{"compound": "trigonal HfGaLiBr₆", "space_group": "P3̄1c, No. 163", "method": "r2SCAN+rVV10", "conduction-band effective mass [m_0]": 0.96}
{"compound": "monoclinic ThCaNa₂Se₄", "space_group": "P2/m, No. 10", "method": "r2SCAN+rVV10", "conduction-band effective mass [m_0]": 0.81}
{"compound": "NaCaCoH6", "space_group": "F-43m", "method": "TASK", "conduction-band effective mass [m_0]": 0.79}
{"compound": "trigonal YSmGeI₂", "space_group": "P3m1, No. 156", "method": "r2SCAN+rVV10", "conduction-band effective mass [m_0]": 0.33}
{"compound": "orthorhombic ReURbO₆", "space_group": "Imm2, No. 44", "method": "r2SCAN+U", "conduction-band effective mass [m_0]": 0.65}
{"compound": "rhombohedral CoLa₂GeO₆", "space_group": "R3̄, No. 148", "method": "r2SCAN+U", "conduction-band effective mass [m_0]": 18.00}
{"compound": "orthorhombic MnKCl₃", "space_group": "Pnma, No. 62", "method": "r2SCAN+U", "conduction-band effective mass [m_0]": 2.10}
{"compound": "orthorhombic ordered Ba₀.₅Ca₀.₅Se₃", "space_group": "Amm2, No. 38", "method": "HSE06", "conduction-band effective mass [m_0]": 0.30}
{"compound": "Co2Sc2O7", "space_group": "I41/a", "method": "r2SCAN+U", "conduction-band effective mass [m_0]": 1.00}
{"compound": "triclinic Fr₅BrClI₃", "space_group": "P1, No. 1", "system": "ordered P1 structure with 40% unlike-atom pairs", "method": "r2SCAN", "conduction-band effective mass [m_0]": 0.34}
{"compound": "rhombohedral PbPtF₆", "space_group": "R3̄, No. 148", "method": "r2SCAN+rVV10", "conduction-band effective mass [m_0]": 1.23}
{"compound": "triclinic SeF", "space_group": "P1, No. 1", "method": "r2SCAN+rVV10", "conduction-band effective mass [m_0]": 1.30}
{"compound": "monoclinic Bi₂S₃", "space_group": "C2/m, No. 12", "method": "r2SCAN+rVV10", "conduction-band effective mass [m_0]": 0.22, "expt.": "Bi2S3 (Pnma): electron mass 0.76 m_e (polycrystal, 3.4e+19 carriers per cm³, 295 K)"}
{"compound": "cubic ZrCa₆O₈", "space_group": "Fm3̄m, No. 225", "method": "r2SCAN", "conduction-band effective mass [m_0]": 0.80}
{"compound": "monoclinic TcTl₂I₂Br₄", "space_group": "C2/m, No. 12", "method": "r2SCAN+rVV10", "conduction-band effective mass [m_0]": 1.80}
{"compound": "tetragonal TaZrTlO₆", "space_group": "P4₂nm, No. 102", "method": "r2SCAN", "conduction-band effective mass [m_0]": 0.86}
{"compound": "cubic Ca₃GeO₅", "space_group": "P4̄3m, No. 215", "system": "-1.5% biaxial strain parallel to (001)", "method": "PBEsol", "conduction-band effective mass [m_0]": 0.42}
{"compound": "monoclinic C₆H₆ClN₃O₂", "space_group": "Pc, No. 7", "method": "r2SCAN+rVV10", "conduction-band effective mass [m_0]": 6.10}
{"compound": "monoclinic SnSiS₂Se₂", "space_group": "C2, No. 5", "method": "r2SCAN", "conduction-band effective mass [m_0]": 0.89}
{"compound": "monoclinic TiLaSiO₅", "space_group": "C2/c, No. 15", "method": "r2SCAN+U", "conduction-band effective mass [m_0]": 2.10}
{"compound": "hexagonal LiKS", "space_group": "P6₃/mmc, No. 194", "method": "r2SCAN", "conduction-band effective mass [m_0]": 0.38}
{"compound": "BaLaMnH6", "space_group": "F-43m", "method": "r2SCAN", "conduction-band effective mass [m_0]": 0.67}
{"compound": "monoclinic Ti₂ZrPb₃O₉", "space_group": "Cm, No. 8", "method": "r2SCAN", "conduction-band effective mass [m_0]": 1.10}
{"compound": "tetragonal ScRbO₂", "space_group": "I4̄2d, No. 122", "method": "r2SCAN", "conduction-band effective mass [m_0]": 0.46}
{"compound": "rhombohedral C₁₈H₄₈Ge₄Si", "space_group": "R3, No. 146", "method": "r2SCAN+rVV10", "conduction-band effective mass [m_0]": 0.91}
{"compound": "trigonal InScTeO₆", "space_group": "P312, No. 149", "method": "r2SCAN", "conduction-band effective mass [m_0]": 0.45}
{"compound": "monoclinic Ba₂GeTe₅", "space_group": "Cm, No. 8", "method": "r2SCAN+rVV10", "conduction-band effective mass [m_0]": 0.34}
{"compound": "RbDy2CuSeS3", "space_group": "Cmcm", "method": "r2SCAN", "conduction-band effective mass [m_0]": 0.68}
{"compound": "orthorhombic CrBaKO₄", "space_group": "Pnma, No. 62", "method": "r2SCAN+U", "conduction-band effective mass [m_0]": 5.20}
{"compound": "hexagonal Rb₄P₂O₇", "space_group": "P6₃/mmc, No. 194", "method": "r2SCAN", "conduction-band effective mass [m_0]": 0.57}
{"compound": "tetragonal Rb₂TeBr₄I₂", "space_group": "I4/m, No. 87", "method": "LDA", "conduction-band effective mass [m_0]": 0.42}
{"compound": "cubic CoNbSi", "space_group": "F4̄3m, No. 216", "method": "PBEsol", "conduction-band effective mass [m_0]": 0.21}